Calculated properties

[r2SCAN] Ba2MgPt4Sn3 (P-4m2): Mg quadrupolar coupling constant CQ (absolute value) = 6.04 MHz, frequency of the uppermost Mg NQR line = 1.81 MHz
[r2SCAN] ThTcAl (Pnma): average imaginary part of the interband relative permittivity (800–2500 nm) = 42
[PBEsol+SOC] WGeSi (Fdd2): computed band gap = 0.0 eV
[r2SCAN+U and HSE06] La3YFe4O12 (Pm): elastic stiffness constant C46 = -3.0 GPa
[r2SCAN+rVV10] La6P3SeS2 (C2/m): N(EF) = 0.37 per eV per atom
[r2SCAN] wurtzite-stannite Cu2CdSiSe4: ΔHf = -0.5 eV/atom
[r2SCAN] RbLiWO4 (I-4), -2.4% [001] uniaxial strain: mean atomic volume = 18 Å3/atom
[r2SCAN+rVV10 with HSE06 band edges] MgTe(11-20) (P6_3mc) with a ZrO2(100) (P4_2/nmc) overlayer, lattice match 2: valence band offset Ev(film) − Ev(substrate) = -2.99 eV, conduction band offset Ec(film) − Ec(substrate) = -0.407 eV
[r2SCAN] LaRhPtGa2 (P4/nmm): N(EF) with SOC = 0.75 per eV per atom
[r2SCAN+rVV10] amorphous hafnium aluminum lanthanum oxide (Hf0.9Al0.05La0.05O1.95) (remark: a learned potential made the glass; this method failed its lab check; its conductivities tend to be low): kAF (T = 300 K) = 0.845 W/m-K, coefficient of thermal diffusivity at 300 K = 0.336 mm²/s
[PBEsol] Pb2SeTe, nanosheet (remark: doubtful): electron affinity = 3.5 eV
[r2SCAN] Fe2AlB2 (Cmmm), (001) surface, ending in half a plane of AlB2 over 2 Fe: outward displacement of the outermost Al atoms relative to the slab centre = -0.17 Å, outward displacement of the outermost B atoms relative to the slab centre = -0.17 Å
[r2SCAN] pyrochlore yttrium iridate, dilute Si impurity (remark: it replaces Ir): ΔH_sol at saturation = 1.59 eV, solute-induced volume change = -8.6 Å³ per solute atom
[r2SCAN] Y2Pd4Ga3 (Cmce): Vzz at the Y nucleus = 3.58 ×10²¹ V/m², asymmetry parameter of the electric field gradient at Y = 0.04
[r2SCAN] Sc3Ni2Si3 (Cmcm): occupation n_3d per Sc atom = 1.9, occupied Sc 3d band center relative to the Fermi level = -2.24 eV, occupation n_3d per Ni atom = 8.9, occupied Ni 3d band center relative to the Fermi level = -2.42 eV, occupation n_3p per Si atom = 3.3, occupied Si 3p band center relative to the Fermi level = -3.25 eV
[r2SCAN+rVV10] SrCaTeSe (R3m): mean atomic volume = 31 Å3/atom
[r2SCAN] Pd4Ge (Cmmm): optical absorption per unit volume of a small spherical particle in water between 400 and 700 nm = 18 μm²/μm³, optical absorption per unit volume of a small spherical particle in water between 700 and 1350 nm = 6.1 μm²/μm³
[r2SCAN] ZnGeN2 (I-42d): high-frequency dielectric constant = 5.62, ionic contribution to the dielectric constant = 4.47, refractive index = 2.37, birefringence = 0.011, reflectivity below the band gap = 0.165, αel = 6.56 Å³ per formula unit [lab value: ZnGeN2 (alloy, P63mc): refractive index = 2.35 (film, at 632.8 nm, rutile prism coupling)]
[r2SCAN] KNa2AgO2 (Pnnm): Na quadrupolar coupling constant CQ (absolute value) = 7.24 MHz, frequency of the uppermost Na NQR line = 3.62 MHz, Vzz at the Ag nucleus = -25.9 ×10²¹ V/m², asymmetry parameter of the electric field gradient at Ag = 0.07, Vzz at the O nucleus = 8.48 ×10²¹ V/m², asymmetry parameter of the electric field gradient at O = 0.21
[r2SCAN] YBi2F11 (Ibam): Y 4d projected DOS at the Fermi level (states/eV per Y atom) = 0.025, Bi 6s projected DOS at the Fermi level (states/eV per Bi atom) = 0.15, Bi 6p projected DOS at the Fermi level (states/eV per Bi atom) = 0.009, F 2p projected DOS at the Fermi level (states/eV per F atom) = 0.046
[r2SCAN] HfNb3(PO4)6 (R3): Vzz at the Hf nucleus = 5.15 ×10²¹ V/m², asymmetry parameter of the electric field gradient at Hf = 0.00, Hf quadrupolar coupling constant CQ (absolute value) = 419 MHz, frequency of the uppermost Hf NQR line = 89.9 MHz
[PBEsol] FeIr7 (Fm-3m) (remark: not the ground state): electron spin polarization in an energy window around EF = 26.01 %, max. atomic spin moment ms = 2.751 μB
[r2SCAN] PtGeS (Pca2_1): shear modulus = 86 GPa, Young's modulus = 217 GPa
[PBEsol] Pt3Ir2PdNi6 (Pmm2): mean atomic volume = 13 Å3/atom